With r²SCAN, we obtain for TiNbPt14 in P-1 a V/N of 15.3 Å3/atom.
Calculations on Na$_{2}$CdSnS$_{4}$ in I$\bar{4}$ with r2SCAN+rVV10 yield a V/N of 25.9 Å3/atom.
With vdW-DF2, we obtain for La$_{4}$PtIn$_{3}$ in Pmm2 a V/N of 33.6 Å3/atom.
Calculations on SrTe$_{2}$ in I4/mcm with GGA-PBEsol yield a V/N of 33.4 Å3/atom.
Calculations on TaV3Mo4 in Pmmm with LDA yield a V/N of 14.4 Å3/atom.
Calculations on KNaPuCl6 in P-31c with r2SCAN+U yield a V/N of 31.8 Å3/atom.
Calculations on CaO$_{2}$ in C2/c with r²SCAN yield a V/N of 12.4 Å3/atom.
With PET-OMAD-S+D3(BJ) (machine-learned potential), we obtain for Ba$_{2}$AlTaO$_{6}$ in Fm$\bar{3}$m (+0.5% uniaxial strain along [001]) a V/N of 12.3 Å3/atom.
With vdW-DF-cx, we obtain for Hf$_{3}$GeO$_{8}$ in Pmmm a V/N of 11.9 Å3/atom.
Calculations on KNpF$_{4}$ in Cmmm with r²SCAN yield a V/N of 16.8 Å3/atom.
Calculations on KNaTiWN4 in I-4 with r²SCAN yield a V/N of 16.1 Å3/atom.
Calculations on Mn$_{2}$Pd$_{8}$Zn in C2/m with r²SCAN yield a V/N of 14.8 Å3/atom.
With r²SCAN, we obtain for Sc$_{4}$AlSnN in Cmcm a V/N of 20.1 Å3/atom.
Calculations on CuInSn in F$\bar{4}$3m with WC yield a V/N of 21.5 Å3/atom.
With r²SCAN, we obtain for La$_{3}$RhO in Pnma a V/N of 24.1 Å3/atom.
Calculations on Ca2Ir5Ga4 in Fmmm with r²SCAN yield a V/N of 18.3 Å3/atom.
With MACE-MPA-0 (machine-learned potential), we obtain for LaNb$_{2}$Ir$_{2}$ in Fmmm a V/N of 21.3 Å3/atom.
With SevenNet-0 (machine-learned potential), we obtain for In$_{2}$Rh in I4/mcm a V/N of 20.8 Å3/atom.
Calculations on TiO(OH)2 in P21/c with r²SCAN yield a V/N of 9.8 Å3/atom.
Calculations on Mo2Co in I4/mcm with r²SCAN yield a V/N of 13.9 Å3/atom.
With HSE06+D3, we obtain for C$_{6}$F$_{2}$N$_{4}$S$_{2}$ in P2$_{1}$/c (at 6 GPa) a V/N of 11.4 Å3/atom.
Calculations on orthorhombic RuB$_{2}$ with r²SCAN yield a V/N of 9.0 Å3/atom. As measured, it has a volume of 8.97 Å³/atom (diffraction).
With r2SCAN+rVV10, we obtain for Cs$_{3}$AuCl$_{2}$ in Immm a V/N of 42.7 Å3/atom.
Calculations on MgMnPt$_{2}$ in P4/mmm with r²SCAN yield a V/N of 15.1 Å3/atom.
Calculations on Cu$_{5}$S$_{4}$ in I$\bar{4}$2m with r²SCAN yield a V/N of 16.4 Å3/atom.
With r²SCAN, we obtain for TiVMo in P3m1 a V/N of 15.2 Å3/atom.
Calculations on Rb3RhH6 in Fm-3m with PET-OMat-S (machine-learned potential) yield a V/N of 17.0 Å3/atom.
With r²SCAN, we obtain for BaSrHf2O6 in I-42m, #121 a V/N of 14.1 Å3/atom.
Calculations on BiCrS2 in R-3m with r²SCAN yield a V/N of 21.9 Å3/atom.
Calculations on EuFeCoP$_{2}$ in I$\bar{4}$m2 with optB88-vdW+U yield a V/N of 16.1 Å3/atom.
With HSE, we obtain for MgCd$_{3}$SSe$_{3}$ in R3m (+2% biaxial strain in the (0001) plane) a V/N of 28.1 Å3/atom.
Calculations on Rb$_{3}$La$_{2}$NpTe$_{6}$ in C2/m with r2SCAN+rVV10 yield a V/N of 39.9 Å3/atom.